Simulation summary

With DFT (r2SCAN), we obtain for Ca2Pd3As2 (space group C2/m) a shear modulus of 29.6 GPa, a Young's modulus of 79.3 GPa, a Poisson ratio of 0.34, a density of 6.79 g/cm³, a hydrostatic bulk modulus of 81.5 GPa and a universal anisotropy index of 1.8. With DFT (r2SCAN), we obtain for MnB4 (space group Immm) a highest mode slope of 4.2 cm-1/GPa, a highest mode Gruneisen parameter of 1.17, a least Gruneisen parameter of modes from 50 cm-1 of 0.41 and a bulk modulus of 277 GPa. Experimentally, MnB4 (monoclinic, Peierls-distorted, P21/c) has a bulk modulus of 254 GPa (synchrotron powder X-ray diffraction in diamond anvil cell).